When YbNiB4 (Pbam, Z = 4, 295 K, diffraction) is measured, the volume of the unit cell is 225.7 Å³, or 9.40 Å³ per atom.

Researchers measured BaDy2Te4 (Pnma, Z = 4, single crystal, 153 K, single-crystal X-ray diffraction) and found that its volume of the unit cell is 981.6 Å³, or 35.06 Å³ per atom.

Researchers measured CsAsH6C2Se2 (C2/c, 48 atoms per cell, 292 K, diffraction) and found that its volume of the unit cell is 870.1 Å³, or 18.13 Å³ per atom.

When SiNi3 (Pm-3m, Z = 1) is measured, the volume of the unit cell is 43.1 Å³, or 10.77 Å³ per atom.

Researchers measured ThSi2 (ThSi2 type, I41/amd, Z = 4) and found that its volume of the unit cell is 244.8 Å³, or 20.40 Å³ per atom.

When ZnAl2O4 (gahnite, spinel, Fd-3m, 56 atoms per cell, 299 K, X-ray diffraction) is measured, the volume of the unit cell is 528.5 Å³, or 9.44 Å³ per atom.

When RbBiF6 (R-3, hexagonal axes, Z = 3, diffraction) is measured, the volume of the unit cell is 406.3 Å³, or 16.93 Å³ per atom.

Researchers measured HgBr (I4/mmm, 8 atoms per cell, diffraction) and found that its volume of the unit cell is 240 Å³, or 30.00 Å³ per atom.

Researchers measured TmNiC2 (Amm2, 8 atoms per cell, polycrystal, 295 K, powder XRD) and found that its volume of the unit cell is 93.79 Å³, or 11.72 Å³ per atom.

Researchers measured Sn2Co3S2 (R-3m, hexagonal axes, Z = 3, 298 K, neutron powder diffraction) and found that its volume of the unit cell is 328 Å³, or 15.62 Å³ per atom.

When SrTiO3 (Pm-3m, Z = 1, single crystal, 298 K, (110)-oriented substrate, X-ray diffraction) is measured, the volume of the unit cell is 59.78 Å³, or 11.96 Å³ per atom.

Researchers measured K2OsBr6 (Fm-3m, Z = 4, diffraction) and found that its volume of the unit cell is 1093 Å³, or 30.35 Å³ per atom.